Calculated properties

C$_{4}$H$_{20}$B$_{4}$Cl$_{2}$P$_{2}$O$_{6}$ (space group P$\bar{1}$) by DFT-LDA (remark: doubtful: it includes the strain energy of another functional's geometry) → formation energy -0.85 eV per atom
Eu$_{3}$V$_{2}$O$_{8}$ (space group C2) by r²SCAN → magnetic moment 1.62 μB per atom
InF$_{2}$ (space group C2/c) by GW (G0W0@r2SCAN) → calculated least direct gap 3.46 eV, quasiparticle weight at valence top 0.80, quasiparticle weight at conduction bottom 0.83, calculated band gap with spin-orbit coupling 3.46 eV, calculated least direct gap with spin-orbit coupling 3.46 eV
Sc$_{2}$CoSn$_{2}$ (space group Ibam) by r²SCAN → nearest neighbours (Co–Sn) 2.59 Å, nearest neighbours (Sc–Co) 2.68 Å
K2HgCdF6 (space group P21/c) by r²SCAN → mean Bader basin volume (K) 19.4 Å³, mean Bader basin volume (Hg) 18.2 Å³, mean Bader basin volume (Cd) 14.2 Å³, mean Bader basin volume (F) 16.0 Å³
RbCr5Te8 (space group C2/m) by r2SCAN+rVV10 → shear modulus 21.6 GPa, Young's modulus 54.8 GPa, Poisson ratio 0.27, density 5.97 g/cm³, hydrostatic bulk modulus 39.0 GPa, universal anisotropy index 0.33
ScCu$_{2}$Zn (space group Fm$\bar{3}$m) by r²SCAN → states at the Fermi level 0.57 per eV per atom
L21 CeCu2In by r²SCAN → nearest neighbours (Ce–Cu) 2.92 Å, nearest neighbours (Cu–In) 2.92 Å
Li$_{2}$HgSiS$_{2}$Se$_{2}$ (space group Fmm2) by DFT-LDA → bulk modulus 45 GPa
MoCo$_{3}$ (space group Pm$\bar{3}$m) by HSE (remark: doubtful: it includes the strain energy of another functional's geometry) → formation energy 0.45 eV per atom; vs expt.: MoCo3 (P63/mmc): formation enthalpy = -21.2 kJ/mol (298 K, solid-electrolyte emf data)
MgIr$_{2}$Ga (space group P4/mmm) by r²SCAN → states at the Fermi level per eV per atom of its element (Ir 5d) 0.27, states at the Fermi level per eV per atom of its element (Ga 4s) 0.013, states at the Fermi level per eV per atom of its element (Ga 4p) 0.14
C7H4OCl2 (space group P21) by r2SCAN+rVV10 → shear modulus 4.3 GPa, Young's modulus 11.6 GPa, Poisson ratio 0.35, density 1.72 g/cm³, hydrostatic bulk modulus 12.0 GPa, universal anisotropy index 7.3